According to r2SCAN+rVV10, defect chalcopyrite Ga2ZnSe4 has a compression modulus of 47 GPa. Experiment gives Ga2ZnSe4 (defect stannite, I-42m) a bulk modulus of 47 GPa (powder, 300 K, high-pressure X-ray diffraction).